First-principles data

According to r2SCAN+rVV10, a cubic HfO2(111) (distorted by relaxation)/Ir(111) stack (remark: this method missed its lab check) has a bulk static εr of the film material along the surface normal of 31.9 and a high-frequency relative permittivity ε∞ of the film's bulk crystal along the interface normal of 4.93. At the r2SCAN level, Ta4AuZnC2 (space group P-6m2) shows a ratio of absorption cross-section to particle volume for a small sphere suspended in water at wavelengths of 400 to 700 nm of 13 μm²/μm³ and a ratio of absorption cross-section to particle volume for a small sphere suspended in water at wavelengths of 700 to 1350 nm of 5.0 μm²/μm³. According to optB88-vdW, Sr2SI2 (space group P-3m1) has a K0 of 21 GPa. At the r2SCAN+rVV10 level, YScBiTe (space group R3m) shows a width of the photon-energy range with hyperbolic dispersion of 0.02 eV and an avg. Im ε_inter for λ from 800 to 2500 nm of 13. According to r2SCAN+rVV10, CaYRh (space group I4mm) has a Rh magnetic moment of 0.08 Bohr magnetons. According to r2SCAN, CrAu14Al (space group Amm2) has a spontaneous magnetization of 0.19 T and a spin polarization at the Fermi level of 1 %. As measured, BiInS3 (Pnma) has a band gap of 1.3 eV (film, 500 nm, optical absorption). At the HSE06 level, BiInS3 (space group Pnma) shows a calculated smallest valence-to-conduction band separation at the same k-point of 2.41 eV, a calculated band gap with SOC of 1.82 eV and a calculated min. direct gap (incl. SOC) of 2.02 eV. At the rVV10 level, Br3F (space group Cmc2_1) shows a volume per atom of 27.2 Å3/atom. According to r2SCAN, Mn3Zn7 (space group C2/m) has a closest Mn–Zn contact distance of 2.64 Å and a shortest Zn–Zn distance of 2.65 Å. At the r2SCAN+SOC level, p-type conduction in YSeF (space group P2_1/m) shows a maximum power factor per unit relaxation time (PF/τ) at room temperature of 3.9 ×10¹⁰ W/(m K² s), a maximum power factor per unit relaxation time (PF/τ) at 600 K of 7.9 ×10¹⁰ W/(m K² s) and a maximum power factor per unit relaxation time (PF/τ) at 900 K of 12 ×10¹⁰ W/(m K² s). According to optB88-vdW, Mn2Ru4SiGe (space group P4/mmm) (at the lattice parameters of Mn2Co4SiGe) has a magnetization M of 0.73 μB/atom. According to r2SCAN, Gd3Co (space group Pnma) has a calculated energy band gap of 0.00 eV. According to r2SCAN with HSE06 band edges, a Nd monovacancy (VNd) in Ruddlesden–Popper Nd2Ti2O5S2 (optimal growth conditions for forming the defect) (remark: further charges may be stable) has an E_f(q = +1, EF = E_VBM) of 2.25 eV, an E_f(q = -1, EF = E_VBM) of 4.35 eV and an E_f(q = -3, EF = E_VBM) of 5.65 eV. At the r2SCAN+rVV10 level, BaHfSe3 (space group P-1) shows a Ba 5p orbital occupancy per atom of 6.0, a band center ε_5p − E_VBM of occupied Ba states of -13.19 eV, a Hf 5d orbital occupancy per atom of 2.7, a Se 4p orbital occupancy per atom of 4.8 and a band center ε_4p − E_VBM of occupied Se states of -2.33 eV. In experiments on Ga2S3 (Cc), the volume is 21.34 Å³/atom (294 K, diffraction). According to PET-OMat-S+D3(BJ) (machine-learned potential), monoclinic Ga2S3 (space group Cc) has a volume per atom of 21.3 Å3/atom. According to r2SCAN, MgHgS2 (space group Cm) has a GH of 21.61 GPa, a Hill Young's modulus EH of 56.95 GPa, a Poisson's ratio νH in the Hill approximation of 0.318, a speed of sound (longitudinal, polycrystalline) of 3.865 km s⁻¹ and a transverse wave speed cT in a polycrystalline solid of 1.998 km s⁻¹.